Calculated properties

Task: estimate the DFT-HSE06 result for cubic Pb$_{2}$AlNbO$_{6}$ [Fm$\bar{3}$m, #225].
Answer: enthalpy of formation -2.22 eV atom⁻¹

Q: What does r2SCAN+U give for tetragonal MnPtSnO$_{6}$ [P4$_{2}$nm, #102]?
A: The electron occupation of the 3d subshell per manganese atom is 4.8, the VBM-referenced center of mass of the occupied Mn 3d partial DOS is -4.77 eV, the electron occupation of the 5d subshell per platinum atom is 7.6, the VBM-referenced center of mass of the occupied Pt 5d partial DOS is -3.89 eV, the electron occupation of the 5s subshell per tin atom is 0.6 and the VBM-referenced center of mass of the occupied Sn 5s partial DOS is -7.42 eV.

Task: estimate the DFT-r2SCAN result for tetragonal EuRu$_{2}$SiP [I4mm, #107].
Answer: enthalpy of formation -0.99 eV atom⁻¹

Q: What does DFT-r2SCAN give for SrAlB3O7 [Cmme]?
A: The Sr RMS displacement per axis at 298 K is 0.070 angstrom, the Al RMS displacement per axis at 298 K is 0.057 angstrom, the B RMS displacement per axis at 298 K is 0.058 angstrom and the O RMS displacement per axis at 298 K is 0.060 angstrom.

Task: estimate the r2SCAN+rVV10 result for Fm-3m Ag(111) on R-3c NdAlO3(0001), fit 4.
Answer: closest atomic contact across the interface 2.40 angstrom and interface dipole 1.04 eV

Q: What does DFT-r2SCAN give for tetragonal Ta$_{2}$RhAu [I4/mmm, #139]?
A: The g(E$_{F}$) is 0.60 per eV per atom.

Q: What does r2SCAN+rVV10 give for P4/mmm FeNi(100) on P21/m Zn3Mo2O9(001)?
A: The closest atomic contact across the interface is 1.95 angstrom and the interface dipole is -0.705 eV.

Task: estimate the r2SCAN+U+rVV10 result for rhombohedral Cs$_{3}$MgMn$_{2}$Cl$_{9}$ [R3m, #160].
Answer: electron effective mass m* 16.00 m_0

Q: What does r2SCAN+rVV10 give for rhombohedral Ge$_{2}$SeI$_{2}$ [R$\bar{3}$m, #166]?
A: The E$_{hull}$ is 46 meV/atom, the cohesive energy is 2.98 eV atom⁻¹, the density is 5.37 g/cm^3 and the ΔH$_{f}$ (incl. SOC) is -0.227 eV atom⁻¹.

Q: What does r2SCAN+rVV10 give for triclinic C$_{12}$H$_{13}$O$_{9}$Rb [P$\bar{1}$, #2]?
A: The bulk modulus is 24 GPa.

Task: estimate the HISS result for tetragonal Ta$_{3}$IrNi$_{2}$ [P4/mmm, #123].
Answer: volume per atom 14.6 Å3/atom

Q: What does r2SCAN+U give for orthorhombic PbUF$_{6}$ [Cmme, #67]?
A: The electron effective mass along b is 18 m_0.

Q: What does DFT-HSE06 give for BaS [Pm-3m] (at 1.5 GPa)?
A: The volume per atom is 27.1 Å3/atom.
Measurements on BaS (Fm-3m) at ambient pressure find a volume of 32.58 Å³/atom (diffraction).

Task: estimate the r2SCAN+rVV10 result for monoclinic Tl3Dy2ErTe6 [C2/m].
Answer: electron effective mass m* 0.55 m_0

Task: estimate the r2SCAN with HSE06 band edges result for antisite tungsten on the strontium sublattice in rhombohedral Ba$_{2}$SrWO$_{6}$ [R$\bar{3}$, #148] (remark: further charges may be stable).
Answer: ZPL of the conduction-band-to-defect transition (initial charge state +5) 3.48 eV, relaxation energy for electron capture in charge state +5 0.34 eV, peak emission energy E$_{em}$ for electron capture at charge +5 (if radiative) 3.14 eV and FWHM at 300 K of the luminescence from electron capture by a centre of charge +5 0.31 eV

Q: What does DFT-r2SCAN give for trigonal Cs$_{2}$PdC$_{2}$ [P$\bar{3}$m1, #164]?
A: The vibrational contribution to the free energy at 50 K is 51 meV/atom, the vibrational contribution to the free energy at 100 K is 43 meV/atom, the vibrational contribution to the free energy at 200 K is 16 meV/atom, the vibrational contribution to the free energy at 298 K is -20 meV/atom, the vibrational contribution to the free energy at 600 K is -171 meV/atom and the vibrational contribution to the free energy at 1000 K is -426 meV/atom.

Q: What does r2SCAN+U give for orthorhombic manganese(IV) oxide (MnO$_{2}$) [Pbcn, #60]?
A: The calculated minimum vertical gap between the valence and conduction bands is 1.11 eV.
In experiments on MnO2 (pyrolusite, P42/mnm), the band gap is 0.25 eV.

Task: estimate the DFT-HSE06 result for cubic LiHfIrGe [F$\bar{4}$3m, #216] (at the lattice parameters of LiHfIrSi).
Answer: calculated electronic band gap 2.28 eV

Task: estimate the DFT-r2SCAN result for monoclinic RbCr$_{5}$S$_{8}$ [C2/m, #12] (absolute temperature 300 K).
Answer: median v$_{g}$ (heat carriers, highest-κ direction) 2.2 km s⁻¹ and κ-weighted median phonon lifetime for transport along the most conductive direction 5.7 ps

Task: estimate the DFT-r2SCAN result for hexagonal Gd$_{3}$Mn$_{2}$C$_{6}$ [P6$_{3}$/m, #176] (remark: metallic, and in good metals electrons carry most of the heat).
Answer: B/G 2.09, longitudinal elastic wave velocity (v$_{l}$) 5.38 km s⁻¹, shear sound velocity 2.91 km s⁻¹, v$_{m}$ 3.25 km s⁻¹, Debye temperature 409 K and theoretical minimum κ$_{L}$ 1.1 W/m-K

Task: estimate the r2SCAN+rVV10 result for Zr$_{0.58}$Ti$_{0.3}$Si$_{0.12}$O$_{x}$ glass (remark: a learned potential made the glass).
Answer: average O Born effective charge Z* -2.49 e, average Si Born effective charge Z* 3.75 e, average Ti Born effective charge Z* 4.85 e and average Zr Born effective charge Z* 5.29 e

Task: estimate the r2SCAN with HSE06 band edges result for Zn on In's site in bixbyite In2O3 [Ia-3] (site 24d at 0.28 0 0.25).
Answer: (2+/1+) charge transition level above the VBM 0.54 eV, (2+/1+) charge transition level below the CBM 2.05 eV, (0/1-) charge transition level above the VBM 1.27 eV and (0/1-) charge transition level below the CBM 1.32 eV

Task: estimate the r2SCAN+rVV10 result for tetragonal Cs$_{3}$In$_{2}$Br$_{7}$ [I4/mmm, #139].
Answer: imaginary part of the interband dielectric function at 0.5 eV 0.79, imaginary part of the interband dielectric function at 0.75 eV 7.6, imaginary part of the interband dielectric function at 1 eV 0.02, imaginary part of the interband dielectric function at 1.25 eV 0.00, imaginary part of the interband dielectric function at 1.5 eV 0.00 and imaginary part of the interband dielectric function at 2 eV 0.00

Task: estimate the DFT-r2SCAN result for rhombohedral LiFe$_{6}$Ge$_{5}$ [R$\bar{3}$m, #166].
Answer: ε$_{1}$ at 633 nm 3.6 and imaginary part of the relative permittivity at 633 nm 23

Q: What does DFT-HSE06 give for rhombohedral In$_{5}$NP$_{2}$As$_{2}$ [R3m, #160]?
A: The enthalpy of formation is -0.12 eV atom⁻¹.

Task: estimate the DFT-r2SCAN result for hexagonal HfZnAl [P6$_{3}$/mmc, #194].
Answer: single-crystal elastic constant C11 236 GPa, single-crystal elastic constant C12 58.3 GPa, single-crystal elastic constant C13 80.6 GPa, single-crystal elastic constant C33 197 GPa and single-crystal elastic constant C44 109 GPa

Q: What does DFT-r2SCAN give for monoclinic Y$_{2}$ScZrP$_{4}$ [P2/m, #10]?
A: The ρλ product along the least favorable axis is 23.9 ×10⁻¹⁶ Ω m².

Task: estimate the DFT-r2SCAN result for tetragonal BaLaO [P4/nmm, #129].
Answer: enthalpy of formation -2.02 eV atom⁻¹

Task: estimate the DFT-r2SCAN result for rhombohedral Rb$_{2}$AgCrCl$_{6}$ [R$\bar{3}$, #148].
Answer: largest local magnetic moment (spin contribution) 2.853 μB

Task: estimate the DFT (LDA) result for tetragonal Cs$_{4}$ZnCd$_{3}$As$_{4}$ [I$\bar{4}$2m, #121] (remark: doubtful: it includes the strain energy of another functional's geometry).
Answer: energy relative to the composition-weighted average of CsCdAs and CsZnAs in their P4/nmm forms 8.943 meV/atom

Task: estimate the DFT-HSE06 result for InCrCl6 [C2].
Answer: size of the largest magnetic moment inside any chromium atomic sphere 2.77 μB

Task: estimate the r2SCAN+rVV10 result for La4GeAsI2 [P2/m].
Answer: electron occupation of the 5d subshell per lanthanum atom 2.2, centroid of the occupied La 5d PDOS (E$_{F}$ = 0) -2.45 eV, electron occupation of the 4f subshell per lanthanum atom 0.1, centroid of the occupied La 4f PDOS (E$_{F}$ = 0) -2.04 eV, electron occupation of the 4s subshell per germanium atom 1.3 and centroid of the occupied Ge 4s PDOS (E$_{F}$ = 0) -7.87 eV